Formula & Space group & System & Method & Remark & Result & measured \\
\hline
Ga3VO7 & R3m & (11-20) surface, ending in GaO over O, from the bulk band edges & HSE06 & - & valence band maximum below the vacuum level 9.11 eV & - \\
chalcopyrite CdSnAs2 & I-42d & +1.6% biaxial strain in the (110) plane, other dimensions held & r2SCAN & - & strain energy per atom 5.674 meV/atom; mean biaxial stress (tension positive) 1.933 GPa & - \\
GaNi$_{2}$O$_{4}$ & Fd-3m, cubic & - & r²SCAN+U & - & n(O 2p) per atom summed over filled states 5.0; occupied O 2p band center relative to the Fermi level -3.65 eV & - \\
C$_{22}$H$_{32}$CoN$_{2}$O$_{10}$ & P1, triclinic & - & r²SCAN+rVV10 & - & EFG V$_{zz}$ (Co) -13.7 ×10²¹ V/m²; asymmetry parameter η of the Co EFG tensor 0.70; absolute value of the nuclear quadrupole coupling constant of cobalt 139 MHz; highest nuclear quadrupole resonance frequency of cobalt 28.2 MHz & - \\
SnZn$_{2}$SiAs$_{4}$ & I-4, tetragonal & (101) surface plane, Zn-terminated, with As beneath, from the bulk band edges & r2SCAN & - & valence band maximum below the vacuum level 5.01 eV & - \\
LuBa$_{2}$O$_{4}$ & I4/mmm, tetragonal & - & r2SCAN & - & ρλ figure of merit along the worst transport axis 44.1 ×10⁻¹⁶ Ω m²; spin polarization P of the electric current -100 % & - \\
TmH$_{2}$ & Fm-3m, cubic & - & r2SCAN & - & mean atomic volume 10.8 Å3/atom & volume 10.99 Å³/atom (diffraction) \\
Sn$_{6}$GaLa$_{3}$ & Cmmm, orthorhombic & - & r2SCAN & - & bulk modulus 55 GPa & - \\
CoTiSi$_{4}$ & R-3m, rhombohedral & (11-20) surface plane, 5.4 Å thick & HSEsol & doubtful: it includes the strain energy of another functional's geometry & surface energy γ 2.07 J/m2 & - \\
AlMnTa & Imma, orthorhombic & - & r2SCAN & - & N(E$_{F}$) 0.25 per eV per atom & - \\
Zn$_{16}$Mg$_{2}$P$_{6}$Se$_{9}$ & C222, orthorhombic & neutral Zn vacancy, Zn-rich conditions & r²SCAN+rVV10 & - & ΔE$_{f}$ 1.27 eV & - \\
Ni$_{2}$LaCa$_{2}$ & C2/c, monoclinic & - & r2SCAN & - & number of interstitial electrons per formula unit 0.30 & - \\
IrRhNb$_{14}$ & Cmmm, orthorhombic & - & r2SCAN & - & formation enthalpy -0.18 eV/atom & - \\
Al$_{3}$Co & P4$_{2}$/mnm, tetragonal & (100) surface plane, 15.5 Å thick & HSE06 & doubtful: it includes the strain energy of another functional's geometry & surface energy γ 2.12 J/m2 & - \\
RhMo$_{5}$V$_{6}$ & Immm, orthorhombic & - & r2SCAN & - & interband contribution to ε$_{2}$ at 0.5 eV 121; interband contribution to ε$_{2}$ at 0.75 eV 65; interband contribution to ε$_{2}$ at 1 eV 55; interband contribution to ε$_{2}$ at 1.25 eV 46; interband contribution to ε$_{2}$ at 1.5 eV 37; interband contribution to ε$_{2}$ at 2 eV 29 & - \\
Ga$_{2}$InIr$_{3}$ & P4/mmm, tetragonal & - & r2SCAN & - & n(Ir 5d) per atom summed over filled states 8.1; occupied Ir 5d band center relative to the Fermi level -3.02 eV; n(In 5s) per atom summed over filled states 0.9; occupied In 5s band center relative to the Fermi level -7.36 eV; n(In 5p) per atom summed over filled states 2.1; occupied In 5p band center relative to the Fermi level -4.72 eV & - \\
GaAgTi$_{4}$C$_{2}$ & P6$_{3}$/mmc, hexagonal & - & r2SCAN & - & L* 73; a* (CIELAB colour) -3; yellowness (b*) 0.00; C* 3 & - \\
NiSiGe & Pmn21 & - & HSE06 & - & lowest zone-center optical phonon frequency (negative if imaginary) 72.88 cm⁻¹ & - \\
Mo$_{2}$Ra$_{3}$O$_{9}$ & R-3c, rhombohedral & - & r2SCAN & - & lattice thermal conductivity κ$_{a}$ at 300 K from r2SCAN BTE calculations 1.03 W/mK; lattice thermal conductivity along the b axis at 300 K (BTE, r2SCAN) 1.03 W/mK; κ$_{ph}$ ∥ c (300 K, BTE, r2SCAN) 1.19 W/mK; phonon MFP at 50% of cumulative κ$_{L}$ at 300 K from the Boltzmann transport equation with r2SCAN 8.6 nm; κ$_{L}$ (avg., isotopically pure, 300 K, r2SCAN-BTE) 1.09 W/mK; four-phonon contribution to the total scattering rate of heat-carrying phonons at 300 K (BTE, r2SCAN) 27.6 % & - \\
AcZnCsF$_{6}$ & Imma, orthorhombic & - & r2SCAN & - & mean atomic volume 18.3 Å3/atom & - \\
Al$_{2}$GeSe & I-42d, tetragonal & - & r2SCAN & - & calculated E$_{gap}$ 1.54 eV & - \\
Ca$_{3}$TlCs$_{4}$F$_{12}$ & Im-3m, cubic & - & r2SCAN & - & EFG V$_{zz}$ (Cs) 0.82 ×10²¹ V/m²; asymmetry parameter η of the Cs EFG tensor 0.00; absolute value of the nuclear quadrupole coupling constant of cesium 0.068 MHz; highest nuclear quadrupole resonance frequency of cesium 0.015 MHz; EFG V$_{zz}$ (Tl) -0.035 ×10²¹ V/m²; asymmetry parameter η of the Tl EFG tensor 0.03 & - \\
Zn$_{2}$CdF$_{6}$ & C2/m, monoclinic & - & r²SCAN+SOC & - & spin splitting ΔE$_{VB}$ 0.00 meV; valence-band spin-splitting strength α$_{v}$ 0.00 eV Å; conduction-band spin splitting Δ$_{c}$ 0.00 meV; conduction-band spin-splitting constant α 0.00 eV Å & - \\
CaAu2AgZn2 & P-3m1 & - & LDA & - & formation enthalpy -0.44 eV/atom & - \\
LaYB$_{2}$O$_{6}$ & P1, triclinic & - & r2SCAN & - & formation enthalpy -3.32 eV/atom & - \\
C9H18Cl4N3O2P3 & P-1 & - & r²SCAN+rVV10 & - & E above hull 165 meV/atom; cohesive energy 4.19 eV/atom; crystal density 1.67 g/cm^3 & - \\
Zr$_{2}$Tl$_{3}$LiS$_{6}$ & C2/m, monoclinic & - & r2SCAN & - & hole effective mass at 3° from the normal to the ab plane 0.17 m_0; hole effective mass at 3 degrees from the crystallographic a direction 0.70 m_0; hole effective mass along the b axis 0.73 m_0 & - \\
Ga$_{0.625}$Al$_{0.375}$P/GaP heterojunction grown on GaP(001) & - & - & HSE06+SOC & - & CBM of the second layer relative to the first layer 0.220 eV; VBM of the first layer relative to the second layer -0.217 eV; calculated E$_{g}$(first layer) 2.215 eV; calculated E$_{g}$(second layer) 2.218 eV & - \\
Zr$_{2}$CaCN$_{2}$ & P-3m1, trigonal & - & r2SCAN & - & bulk modulus 190 GPa & - \\
ZnVO3 & P-1 & - & r²SCAN+U & - & absolute value of the nuclear quadrupole coupling constant of vanadium 5.67 MHz; highest nuclear quadrupole resonance frequency of vanadium 1.20 MHz & - \\
Zn$_{4}$Cu$_{3}$Ni$_{2}$ & C2/m, monoclinic & - & r2SCAN & - & real part of the relative permittivity at 633 nm -8.9; imaginary relative permittivity (2nk) at 633 nm 12 & - \\
Al$_{2}$Cu$_{2}$Ni$_{2}$TiZr & P-4m2, tetragonal & - & r2SCAN & - & absolute value of the nuclear quadrupole coupling constant of titanium 6.59 MHz; highest nuclear quadrupole resonance frequency of titanium 1.41 MHz; EFG V$_{zz}$ (Ni) 0.64 ×10²¹ V/m²; asymmetry parameter η of the Ni EFG tensor 0.58; absolute value of the nuclear quadrupole coupling constant of nickel 2.52 MHz; highest nuclear quadrupole resonance frequency of nickel 1.33 MHz & - \\